## Tm(SeO3)F (P21/c, monoclinic)
DFT (r2SCAN) results
remark: 4f levels left out
gap slope with pressure: -5.2 meV/GPa
calculated gap slope with log volume: 0.37 eV
calculated least direct gap slope with log volume: 0.57 eV
hydrostatic bulk modulus: 71.9 GPa

## La3Ni2C6 (I4/mmm, tetragonal)
DFT (LDA) results
remark: doubtful: it includes the strain energy of another functional's geometry
formation energy: 0.81 eV per atom

## chalcostibite copper antimony disulfide, based on the r²SCAN-rVV10 crystal structure
HSE06 with spin-orbit coupling results
calculated band gap: 1.60 eV
experiment: band gap = 1.5 eV (direct, p-type)

## Zr3NbTe8 (R-3m, rhombohedral)
r2SCAN+rVV10 results
reflectance (450 nm): 29 %
reflectance (550 nm): 25 %
reflectance (633 nm): 33 %
reflectance (650 nm): 36 %

## YCuAl (P-62m), (10-10) surface
DFT (r2SCAN) results
work function: 3.09 eV

## bismuth oxychloride (001) (P4/nmm)/lithium fluoride (100) (Fm-3m) interface
r2SCAN+rVV10 with HSE06 band edges results
valence offset (film less substrate): 1.27 eV
conduction offset (film less substrate): -7.21 eV

## silicon disulfide (I-42d, tetragonal), pressure: 6 GPa
rSCAN results
mean electron effective mass: 0.40 electron masses

## Pb6Se5Te (P-3m1, trigonal)
MS2 results
volume: 29.4 Å³ per atom

## zinc-blende indium phosphide (F-43m, cubic), hole carriers
r2SCAN with spin–orbit coupling results
Seebeck coefficient at 300 K (doping 1e+18 per cm³): 514 μV/K
Seebeck coefficient at 300 K (doping 1e+19 per cm³): 320 μV/K
Seebeck coefficient at 300 K (doping 1e+20 per cm³): 155 μV/K
Seebeck coefficient at 300 K (doping 1e+21 per cm³): 46 μV/K

## Li2P2S6 (C2/m)
DFT (r2SCAN) results
density: 2.10 g/cm³

## Ca2Ni4GeP3 (P-4m2, tetragonal)
DFT (r2SCAN) results
interband ε2 (3 eV): 5.9
interband ε2 (5 eV): 8.8

## C13H9FN2O4 (P21, monoclinic)
hybrid DFT (HSE06) results
calculated band gap: 4.13 eV

## C2H2BClF3N (P-1, triclinic), pressure: 1.5 GPa
r2SCAN+D3(BJ) results
volume: 11.1 Å³ per atom
experiment: C2H2BClF3N (P-1) at ambient pressure: volume = 12.98 Å³/atom (173 K, diffraction)

## Ta3W2Ni (P4/mmm, tetragonal)
DFT-PBEsol results
lowest optical phonon at the zone centre (negative if imaginary): 70.42 cm⁻¹

## niobium phosphide (I41md, tetragonal), isolated Y impurity
DFT (r2SCAN) results
remark: it replaces Nb; with a chemical potential of -2.11 eV for the replaced atom
heat of solution from its element: -0.94 eV

## ordered CdSnSb1.5As0.5 (C2, monoclinic)
r2SCAN+rVV10 results
mean phonon frequency (Cd): 96 cm-1
mean phonon frequency (Sn): 126 cm-1
mean phonon frequency (Sb): 119 cm-1
mean phonon frequency (As): 162 cm-1

## Ni8Ga2Al (Immm, orthorhombic)
r2SCAN with spin–orbit coupling results
magnetic anisotropy constant: 0.35 MJ/m³
magnetic anisotropy energy: 0.035 meV per magnetic atom
spin magnetisation: 0.18 T

## C8H8BrNO (P-1, triclinic)
hybrid DFT (HSE06) results
calculated band gap: 4.13 eV

## K4BiPu3O12 (P-1, triclinic)
r2SCAN+U results
formation energy: -2.41 eV per atom

## MoO3 (P63/m), N on O's site, site 6h at 0.5 0.42 0.25, in equilibrium with the phases into which the crystal would decompose
r2SCAN with HSE06 band edges results
formation energy with Fermi level at valence band top (charge +2): 1.67 eV
formation energy with Fermi level at valence band top (charge +1): 3.15 eV
formation energy with Fermi level at valence band top (charge 0): 5.41 eV
formation energy with Fermi level at valence band top (charge -1): 7.60 eV

## Ti8WBi2 (C2/m, monoclinic)
DFT (r2SCAN) results
net magnetic moment: 0.00 μB per atom

## C6H18CaN2O7 (C2/c, monoclinic)
r2SCAN+rVV10 shifted to the HSE06 gap results
onset of direct absorption at 1 per μm: 7.11 eV
calculated onset above band gap: 0.61 eV
onset of direct absorption at 10 per μm: 7.69 eV
direct absorption at 589 nm: 0.00 per μm
efficiency of an ideal solar cell 0.5 μm thick by direct absorption: 0.0 %

## Na3Mn2ScSe6 (C2/m)
hybrid DFT (HSE06) results
calculated band gap: 0.00 eV

## C9H8O4S (P-1)
r2SCAN+rVV10 results
mean Bader charge (C): 0.32 e
mean Bader charge (H): 0.23 e
mean Bader charge (O): -1.24 e
mean Bader charge (S): 0.21 e